Simulation summary

| formula | space group | case | functional | remark | result | lab value |
|---|---|---|---|---|---|---|
| CaSnPBr | R3m | - | r²SCAN+rVV10 | - | ΔE<sub>f</sub> -1.20 eV atom⁻¹ | - |
| Ni<sub>3</sub>Si (trinickel silicide) | Pm-3m | +0.8% strain applied along the [111] axis | PET-MAD-S 1.6 (machine-learned potential) | - | softest optical mode frequency at q = 0 (negative if unstable) 204.0 1/cm | - |
| MgF | P4/nmm | - | r2SCAN | - | room-temperature resistivity 12.5 μΩ·cm | - |
| La2IrIn8 | P4/mmm | - | PBEsol with the coupling to phonons | - | linear specific heat coefficient 13.93 mJ/(mol K²) | - |
| PbNb<sub>2</sub>O<sub>6</sub> (lead metaniobate) | P-31m | - | PBEsol | without LO-TO splitting | highest Γ-point phonon frequency 725 1/cm | - |
| bct tin | I4/mmm | - | PBEsol | - | V/N 26.3 Å³/atom | volume = 29.51 Å³/atom (diffraction) |
| rutile-type iridium oxide | - | under 6 GPa pressure | PBEsol | - | V/N 10.4 Å³/atom | IrO2 (P42/mnm) at ambient pressure: volume = 10.68 Å³/atom (diffraction) |
| HfZr<sub>2</sub>Sn<sub>3</sub>Se<sub>12</sub> | - | 2D sheet | PBE | - | ΔE<sub>f</sub> -0.79 eV atom⁻¹ | - |
| Rb<sub>3</sub>VNF<sub>5</sub> | I4/m | - | r²SCAN+U | - | V/N 19.4 Å³/atom | - |
| LiCd<sub>2</sub>Br<sub>2</sub>Cl<sub>3</sub> | P3m1 | - | r²SCAN+D4 | - | total (electronic + ionic) dielectric constant 7.2 | - |
| Ca<sub>5</sub>La<sub>4</sub>Pd<sub>6</sub> | R3 | - | PET-OMat, quasi-harmonic to first order, on a structure that the potential relaxed and DFT didn't | - | MLIP-predicted CLTE at T = 300 K, averaged over the three axes 16.0 ppm/K; Grüneisen γ (300 K, ML potential) 1.39; MLIP-predicted isochoric thermal pressure coefficient at 300 K 2.04 MPa/K; MLIP-predicted coefficient of thermal expansion α<sub>a</sub> at 300 K 11.4 ppm/K; linear thermal expansion coefficient along the b axis at 300 K from a machine-learned potential 11.4 ppm/K; linear thermal expansion coefficient α<sub>c</sub> at 300 K calculated with a machine learning interatomic potential 25.2 ppm/K | - |
| ClF<sub>3</sub> (chlorine trifluoride) | Imm2 | - | HSE06 | - | calculated band gap 4.26 eV | - |
| CaY3Pd4 | Im-3m | wavelength: 633, thickness: 10 | PBEsol | - | lowest plasma energy ħω_p over all polarisations 5.88 eV; ratio of the second-largest to the largest principal plasma energy 1; optical reflectivity at a wavelength of 633 nm 63 %; localised surface plasmon Q factor (−ε<sub>1</sub>/ε<sub>2</sub>) for 633 nm light 0.85; L* 76; CIE a* 6 | - |
| C54 TiSi2 | Fddd | -2% biaxial strain in the (001) plane | PBEsol | - | distance from silicon to the furthest atom in its first coordination sphere 2.714 Å; strain along the (001) plane normal 0.510 % | - |
| Sr6Ni2Sn | Immm | - | r2SCAN | - | crystallographic density D<sub>x</sub> 4.07 g/cm3; cohesive energy (E<sub>coh</sub>) 2.75 eV atom⁻¹; D(E<sub>F</sub>) 0.50 per eV per atom | - |
| GaN (gallium nitride) | - | in the AlN lattice | LDA | - | softest optical mode frequency at q = 0 (negative if unstable) 132.9 1/cm; relative permittivity ε<sub>r</sub> (electronic contribution, averaged over directions) 5.315; static refractive index n(0) averaged over directions 2.305; Δn (n<sub>e</sub> − n<sub>o</sub>) 0.017 | unstrained GaN (wurtzite, P63mc): electronic permittivity = 5.35 (high-frequency), refractive index = 2.4 (at 555 nm, 300 K) |
| shandite-type Ni<sub>3</sub>In<sub>2</sub>S<sub>2</sub> | - | - | r²SCAN+rVV10, for the best-conducting or the mean polarisation | above a zero of ε1 at 1.55 eV that is too damped to count | first plasmon energy E<sub>p</sub> (best-conducting or mean polarisation) 15.81 eV | - |
| cubic scandium oxide | Ia-3 | - | r²SCAN+rVV10 | - | ΔE<sub>f</sub> -3.91 eV atom⁻¹ | formation enthalpy = -1918.8 kJ/mol (298 K) |
| 1T-tin diselenide | - | - | optB86b-vdW | - | interlayer slip barrier per unit area 2.96 meV/Å²; interlayer sliding barrier (at the harder gap if there are two) 2.96 meV/Å² | - |
| Li3Sc(BO3)2 | P1 | - | HSE06, of the electrons alone, at long wavelengths | - | n 1.692; birefringence 0.076 | - |
| NiRuAl<sub>2</sub> | P4/mmm | - | r2SCAN | - | mean ρ<sub>0</sub> × λ over crystal directions 12.71 10⁻¹⁶ Ω m²; basal-plane ρλ 11.09 10⁻¹⁶ Ω m²; c-axis resistivity scaling figure of merit (ρ<sub>0λ</sub>) 17.97 10⁻¹⁶ Ω m²; Voigt-Reuss-Hill Poisson ratio ν<sub>VRH</sub> 0.254; longitudinal sound velocity v<sub>l</sub> (polycrystalline) 7.003 km/s; polycrystalline transverse sound velocity 4.024 km/s | - |
| LuHBr | P4/nmm | - | r²SCAN+rVV10 | - | net magnetic moment μ 0.00 μ_B/atom | - |
| TiMo<sub>3</sub>Al<sub>2</sub>C<sub>2</sub> | P3m1 | - | SevenNet-l3i5 (machine-learned potential) | - | ΔE<sub>f</sub> -0.37 eV atom⁻¹ | - |
| Be<sub>2</sub>BPN<sub>4</sub> | I-42m | - | r2SCAN | - | crystallographic density D<sub>x</sub> 3.35 g/cm3; E<sub>compound</sub> − E<sub>competing</sub> phases 76 meV/atom; cohesive energy (E<sub>coh</sub>) 5.69 eV atom⁻¹ | - |
| enargite-type copper thiophosphate | - | - | r2SCAN | - | softest optical mode frequency at q = 0 (negative if unstable) 67.65 1/cm; relative permittivity ε<sub>r</sub> (electronic contribution, averaged over directions) 8.652; static refractive index n(0) averaged over directions 2.941 | - |
| B4 magnesium selenide | - | - | PBEsol | - | softest optical mode frequency at q = 0 (negative if unstable) 53.79 1/cm; average lattice thermal conductivity at 300 K 16.03 W m⁻¹ K⁻¹; lattice thermal conductivity κ<sub>⊥</sub> (normal to c) at 300 K 15.05 W m⁻¹ K⁻¹; c-axis lattice thermal conductivity at 300 K 17.99 W m⁻¹ K⁻¹; mean κ<sub>lat</sub> of the monoisotopic crystal at T = 300 K 17.08 W m⁻¹ K⁻¹ | - |
| KNaBe2F6 | Cm | - | r²SCAN+rVV10 | - | V/N 13.1 Å³/atom | - |
| WMoS<sub>3</sub>Te | P2<sub>1</sub>/m | - | rVV10 | - | Voigt–Reuss–Hill shear modulus 31.18 GPa; isotropic Young's modulus in the Voigt–Reuss–Hill (VRH) scheme 77.68 GPa; Voigt-Reuss-Hill Poisson ratio ν<sub>VRH</sub> 0.246; hole effective mass (harmonic mean over directions) 0.972 m0 | - |
| TlBiTe2 | P63/mmc | - | r²SCAN+rVV10 | - | net magnetic moment μ 0.00 μ_B/atom | - |
| TaNbW<sub>2</sub>B<sub>4</sub> | Pmm2 | - | r2SCAN | - | calculated band gap 0.00 eV | - |
| Rb<sub>2</sub>NaInF<sub>6</sub> | Fm-3m | - | r²SCAN+rVV10 | - | ΔE<sub>f</sub> -3.06 eV atom⁻¹ | - |
| α-zirconium | P6<sub>3</sub>/mmc | under 4.5 GPa pressure | PET-OMAD-S (machine-learned potential) | - | B<sub>0</sub> 102 GPa | Zr (P63/mmc) at ambient pressure: bulk modulus = 93.1 GPa (298 K, ultrasonic sound velocities) |